DFT results

formula & space group & case & experiment & functional & remark & result \\
\hline
Al$_{2}$RuTc & #225 & - & - & PET-OMAD, quasi-harmonic to first order (on a structure that the potential relaxed and DFT didn't) & - & direction-averaged linear CTE at 300 K (MLIP) 9.6 ppm/°C; mean linear thermal expansion coefficient from 300 to 1000 K predicted by a machine-learning potential 10.2 ppm/°C; thermodynamic Grüneisen parameter at 300 K computed with a machine-learned interatomic potential 2.08; lattice thermal expansion coefficient (1/a)(da/dT) at 300 K with an ML potential 9.6 ppm/°C; α$_{b}$ (300 K, MLIP) 9.6 ppm/°C; coefficient of linear thermal expansion parallel to c at 300 K (machine learning force field) 9.6 ppm/°C \\
Hf$_{3}$S$_{5}$Se & #8 & 2D slab, number of layers: 2 & - & SevenNet-0+D3(BJ) (machine-learned potential) & - & energy of cleavage 0.44 J m⁻² \\
Ti2O3 & R-3m & at 1.5 GPa & Ti2O3 (corundum, R-3c) at ambient pressure: band gap 0.2 eV (approximate, semiconducting phase below 390 K) & DFT-LDA & - & theoretical band gap E$_{g}$ 0.43 eV \\
K$_{2}$N$_{3}$I & #127 & - & - & HSE06 hybrid DFT & - & theoretical band gap E$_{g}$ 5.08 eV \\
NaHSe & #11 & - & - & r2SCAN meta-GGA & - & V/N 19.3 A^3/atom \\
MoW$_{2}$TiS$_{8}$ & #156 & uniaxial strain ε = -1.5% along [11$\bar{2}$0] & - & GFN1-xTB (tight binding) & doubtful: the gap is so narrow that the bands may be crossed or inverted & theoretical direct gap E$_{g}$,dir 0.389 eV \\
Sn$_{2}$GeSe$_{6}$ & #12 & 2D slab, number of layers: 2 & - & SevenNet-0+D3(BJ) (machine-learned potential) & - & energy of cleavage 0.31 J m⁻² \\
tetragonal WCaO$_{4}$ & - & - & volume 13.04 Å³/atom (298 K, diffraction) & DFT (PBE) & - & V/N 13.5 A^3/atom \\
LiBH4 & P42/mnm & - & - & a learned potential, harmonic, on a structure that the potential relaxed and DFT didn't & - & wavenumber of the lowest-lying q = 0 optical phonon computed with an ML potential (negative for an unstable mode) 167 1/cm; highest Γ-point phonon frequency without LO-TO splitting (machine-learning potential) 2479 1/cm; phonon ω$_{min}$ over cell-doubling q (ML potential, < 0 if imaginary) 53 1/cm; frequency of the most unstable phonon mode with a machine-learned interatomic potential (negative, or 0 if all modes are stable) 0 1/cm; phonon ω$_{max}$ (MLIP) 2480 1/cm; average vibrational frequency calculated with a machine-learned force field 1038 1/cm \\
KTlGe & P63/mmc & - & - & r2SCAN+rVV10 & - & spectral width of the hyperbolic region 0.39 eV; chroma in the L*a*b* color space 11; CIELAB lightness 69; red–green coordinate a* 0.00; yellowness (b*) -11; total solar absorptance of a smooth, flat surface 58 % \\
AlCr$_{4}$B$_{4}$ & #71 & - & - & r2SCAN meta-GGA & - & modulus of rigidity (G) 219.4 GPa; Young modulus 519 GPa \\
AlScNAs & #156 & - & - & HSE06 hybrid DFT & - & theoretical direct gap E$_{g}$,dir 2.377 eV \\